First-principles data

Formula, Symmetry, System, Functional, Result, measured
LuPt2Au, P4/mmm, -, r2SCAN, V/N 17.2 Å3/atom, -
ThPtSi, P63/mmc, -, r2SCAN, V/N 21.3 Å3/atom, -
rock-salt TiN, Fm-3m, -2.4% uniaxial strain along [110], GFN1-xTB (tight binding), V/N 9.1 Å3/atom, unstrained TiN (Fm-3m): volume = 9.49 Å³/atom (diffraction)
Bi2Te3, Fddd, -, PBE, net spin moment 0.00 Bohr magnetons per atom, -